Calculated properties

Calculations on Na2LaBiSe4 [P2/m] with PET-MAD-S 1.6 (machine-learned potential) yield a bulk modulus of 35 GPa.
Calculations on a C-on-Si antisite defect next to an Al-on-Si substitution in 3C-SiC [F-43m, cubic] with HSE yield a binding energy (positive if they attract) (Fermi level at mid-gap) of -0.01 eV and a binding energy (positive if they attract) (Fermi level at the conduction band's bottom) of -0.01 eV.
Calculations on a N-on-O substitution in monoclinic MgTi$_{2}$O$_{2}$(PO$_{4}$)$_{2}$ [P2$_{1}$/c, monoclinic] (site 4e at 0.26 0.51 0.18, in the growth that favours it most) with r2SCAN with HSE06 band edges yield a formation energy with Fermi level at valence band top (charge 0) of 2.52 eV and a formation energy with Fermi level at valence band top (charge -1) of 4.85 eV.
Calculations on SrMgAg5 [I-4m2] with PET-OMAD-S (machine-learned potential) yield a formation energy of -0.2 eV/atom.
With r²SCAN, we obtain for monoclinic Ti$_{4}$Pd$_{2}$Pt$_{3}$ [C2/m, monoclinic] a resistivity times mean free path along worst axis of 35.8 ×10⁻¹⁶ Ω m².
With r2SCAN+rVV10, we obtain for rhombohedral FeF3 [R-3c] a volume of 12 Å³/atom. Experiment gives it a volume of 12.98 Å³/atom (diffraction).
With PET-MAD, on structures that it relaxed and DFT didn't, we obtain for the (100) cubic HfZr$_{3}$BN$_{3}$ surface [Pm-3m, cubic] (remark: on the HfZrN2 side of (100), with the saddle 0.56 eV below the gas) a barrier to splitting gaseous H2O by a learned potential, which relaxed the structures of 0.00 eV.
With HSE, we obtain for cyclododecasulfur (S) a calculated least direct gap of 3.26 eV.
With r2SCAN shifted to the HSE06 gap + SOC, we obtain for monoclinic Sr$_{2}$ZnBiP [P2$_{1}$/m, monoclinic] a calculated onset above band gap of 0.26 eV, an onset of direct absorption at 10 per μm of 1.61 eV, a direct absorption at 589 nm of 31 per μm and an efficiency of an ideal solar cell 0.5 μm thick by direct absorption of 20.2 %.
With r²SCAN, we obtain for hexagonal SrSnGe [P6$_{3}$/mmc, hexagonal] a resistivity times mean free path along worst axis of 95.5 ×10⁻¹⁶ Ω m².
Calculations on triclinic V$_{3}$OF$_{11}$ [P1, triclinic] with HSE yield a sizes of the largest moments within atomic spheres (V) of 0.75 μB.
With r²SCAN, we obtain for tetragonal TmTiGe [P4/nmm, tetragonal] an electrons per atom (filled shells, Tm 5d) of 2.1, a band centre from the Fermi level (filled shells, Tm 5d) of -2.07 eV, an electrons per atom (filled shells, Ti 3d) of 2.9, a band centre from the Fermi level (filled shells, Ti 3d) of -1.41 eV, an electrons per atom (filled shells, Ge 4s) of 1.3 and a band centre from the Fermi level (filled shells, Ge 4s) of -8.76 eV.